First-principles data

At the r2SCAN0 level, hübnerite (manganese(II) tungstate) shows an average volume per atom of 11.4 Å3/atom. When it is measured, the volume is 11.50 Å³/atom (diffraction).
At the DFT (PBEsol) level, the (001) surface of SnS (tin(II) sulfide) (P4/nmm) (t_film = 17.2 Å) shows a mean nearest-neighbour (NN) spacing of 2.599 angstrom, a slab thickness between the outermost nuclei of 14.72 angstrom and a smallest interatomic separation of 2.588 angstrom.
At the HSE06 hybrid DFT level, Na2LiCrH6 (Fm-3m) shows a calculated band gap Eg of 4.88 eV.
At the r2SCAN meta-GGA level, ZnInCrS4 (Imma) (300 K) shows a lattice heat conductivity of 8.2 W/m·K, a κ_lat without phonon-isotope scattering of 8.2 W/m·K, a lattice thermal conductivity including grain-boundary scattering (100 nm grains) of 3.6 W/m·K, a thermal diffusivity α (lattice only) of 4.3 mm²/s, a CV of 1.89 MJ/(m³ K) and a Cv-weighted anharmonic phonon linewidth as % of frequency of 1.4.
At the r2SCAN meta-GGA level, MgSi2B12 (Pnma) shows an rms displacement of B along the a axis at 298 K of 0.060 angstrom, a B rms displacement from equilibrium along b, ⟨u_b²⟩^(1/2), at 298 K of 0.060 angstrom and an rms vibrational amplitude of boron in the c direction at 298 K of 0.058 angstrom.
At the r2SCAN meta-GGA level, RhPt9Sn2 (P4/mmm) shows an average Bader volume of Rh of 13.6 Å³, an average Bader volume of Pt of 16.7 Å³ and an average Bader volume of Sn of 13.4 Å³.
At the r2SCAN meta-GGA level, CsRb3Os2O8 (P-3m1) shows an average volume per atom of 22.1 Å3/atom.
At the r2SCAN meta-GGA level, recoil-free γ-ray resonance absorption by iridium-193 in IrPtZn2 (P4/mmm) shows an iridium isomer shift referenced to metallic iridium of -1.28 mm/s.
At the r2SCAN+rVV10 level, BiSn5Te4 (I4/mmm) shows a 5p orbital population per Sn atom (occupied states) of 2.1, a 5s orbital population per Te atom (occupied states) of 1.8, an EF-referenced center of mass of the occupied Te 5s partial DOS of -11.53 eV, a 5p orbital population per Te atom (occupied states) of 4.3 and an EF-referenced center of mass of the occupied Te 5p partial DOS of -3.07 eV.
According to HSE06 with spin–orbit coupling, the GaP0.375As0.625/Ge0.90625Si0.09375 heterojunction (substrate: Ge(110)) has an Ev(GaAs0.625P0.375) - Ev(Si0.09375Ge0.90625) of -0.649 eV, a calculated bandgap of GaP0.375As0.625 of 1.552 eV and a calculated bandgap of Ge0.90625Si0.09375 of 0.749 eV.
At the r2SCAN meta-GGA level, VIr3Ga2 (P4/mmm) shows a minimum Ir–Ga interatomic distance of 2.61 angstrom and a minimum V–Ir interatomic distance of 2.67 angstrom.
According to r2SCAN meta-GGA, AcKSe2 (R-3m) (with the lattice vectors of AcTlSe2) (remark: without LO-TO splitting) has a highest Γ-point phonon frequency of 148 cm-1.
At the r2SCAN meta-GGA level, δ-yttrium sesquisulfide (300 K) shows a median mean free path Λ of thermal energy carriers of 43 nm, a v_median of heat-carrying phonons of 2.7 km s⁻¹ and a median τ of heat-carrying phonons of 14 ps.
According to r2SCAN meta-GGA, V3Mn2Ru (P4/mmm) has an abs(CQ) for Ru of 25.9 MHz and a position of the highest-frequency peak in the ruthenium NQR spectrum of 7.76 MHz.
According to r2SCAN+rVV10, Ca2YbCu2O4Br2 (I4/mmm) has an absolute local spin moment on Yb including SOC of 0.49 μB and an absolute local spin moment on Cu including SOC of 0.18 μB.
At the r2SCAN meta-GGA level, Hf2Ta3B6 (Cmmm) shows a compression modulus of 262 GPa.
According to r2SCAN meta-GGA, the (011) surface of Ir3B2 (Imma) (B (out of IrB) termination above Ir and, on the other side, Ir (out of IrB) termination above Ir) has a mean surface excess energy per unit area of 2.65 J/m² and a half the trace of the mean surface stress tensor (tensile positive) of 3.7 N/m.
At the r2SCAN meta-GGA level, OsSi4As4 (P1) shows a hole mass 20° off [1−11] of 0.64 m_e, a hole mass 8° off [111] of 1.2 m_e and a hole mass 20° off [10−1] of 1.7 m_e.
According to r2SCAN+U, the (221) surface of WO2 (tungsten dioxide) (Pbcn) has a specific surface energy of 1.54 J/m².
At the r2SCAN+rVV10 level, amorphous Al-Sc-O-N (cation ratio Al:Sc = 90:10, N/(N+O) = 0.27) (remark: a learned potential made the glass) shows a constant-volume specific heat (harmonic approximation, 500 K) of 0.982 kJ/(kg K) and a constant-volume specific heat (harmonic approximation, 600 K) of 1.03 kJ/(kg K).
At the HSE06 hybrid DFT level, ordered Sc0.5Ga0.5N (P2/m) shows a d_min(Ga–first shell) of 2.115 angstrom and a distance from Ga to its farthest first-shell neighbor of 2.211 angstrom.
According to r2SCAN+U, LiMn4O8 (P2_12_12_1) has a mh* along c of 8.9 m_e, a hole mass along the a-axis of 14 m_e and a hole eff. mass (b direction) of 15 m_e.
According to r2SCAN+rVV10 with HSE06 band edges, v_Al in Cu2InAlTe4 (I-42m) has an acceptor ionization energy (0/-) of 0.08 eV, a (0/-) CTL below the CBM of 1.11 eV, a (-/2-) CTL above the VBM of 0.40 eV, a (-/2-) CTL below the CBM of 0.79 eV, a (2-/3-) CTL above the VBM of 0.74 eV and a (2-/3-) CTL below the CBM of 0.45 eV.
According to r2SCAN+rVV10, NbSb2(001) on a Cu2GeS3(010) substrate has a shortest interatomic distance across the interface of 2.48 angstrom and a dipole-induced potential shift at the interface of -1.10 eV.